First-principles data

Task: estimate the PBE0 result for ceria (CeO₂) (Fm-3m) (at 10 GPa).
Answer: calculated band gap 4.54 eV
Experimentally, CeO2 (Fm-3m) at ambient pressure has a band gap of 3.2 eV (bulk).

Q: What does PBE0+D3(BJ) give for ordered ZnIn₀.₅Al₁.₅O₄ (Cm)?
A: The calculated band gap is 4.58 eV.

Task: estimate the MS2 result for ordered Cd₀.₅Zn₀.₅S₀.₅Se₀.₅ (R3m).
Answer: calculated band gap 1.48 eV
In the lab, Cd0.5Zn0.5S0.5Se0.5 (wurtzite, P63mc) shows a band gap of 2.45 eV (film, 300 K, optical transmission).

Q: What does r²SCAN give for Mn4 N1 Na4 P3 (P4mm)?
A: The calculated band gap is 0.84 eV.

Q: What does DD-r²SCANH with spin-orbit coupling give for K2TlAs5S9 (P1)?
A: The calculated band gap is 2.79 eV.

Q: What does MS2 give for Hf2 Ir1 Nb1 O8 (Cmm2)?
A: The calculated band gap is 0.60 eV.

Q: What does r²SCAN+rVV10 give for bcc K (at 6 GPa)?
A: The calculated band gap is 0.00 eV.
In the lab, K (bcc, Im-3m) at ambient pressure shows a band gap of 0 eV (a metal, no gap).

Task: estimate the r²SCAN result for a (111) slab of vacancy-ordered double perovskite Cs₂SnCl₆ (12.4-Å-thick slab).
Answer: calculated band gap 3.36 eV
In the lab, bulk Cs2SnCl6 (Fm-3m) shows an optical gap of 4.89 eV (powder, diffuse reflectance).

Task: estimate the PBE result for hcp Y (P63/mmc) (+1.5% biaxial strain in the (0001) plane, other dimensions held).
Answer: calculated band gap 0.00 eV
When unstrained Y (α, P63/mmc) is measured, the band gap is 0 eV (a metal, no gap).

Q: What does LDA (VWN) give for B2 KCl (Pm-3m)?
A: The calculated band gap is 4.71 eV.
Experiment gives KCl (phase not stated) a band gap of 8.5 eV (approximate, exciton absorption not clearly separated, optical absorption).

Task: estimate the HSE06 result for In3Se3Br (P3m1).
Answer: calculated band gap 1.44 eV

Q: What does HSE06 give for Lu3 Se5 Te1 Y1 (Cm)?
A: The calculated band gap is 1.02 eV.

Q: What does HSE06 give for As2 Li3 P1 Y2 (R-3m)?
A: The calculated band gap is 0.00 eV.

Q: What does HSE06 give for BaCuTeF (P4/nmm)?
A: The calculated band gap is 1.90 eV.
Experimentally, it has a band gap of 2.3 eV (298 K, bulk sample).

Q: What does HSE06 give for Lu2PaS4 (P2/m)?
A: The calculated band gap is 0.00 eV.

Q: What does PBEsol give for B1 Ni6 Si2 (P-62m) ((10-10)-plane biaxial strain: +1.6%, cell clamped out of plane)?
A: The calculated band gap is 0.00 eV.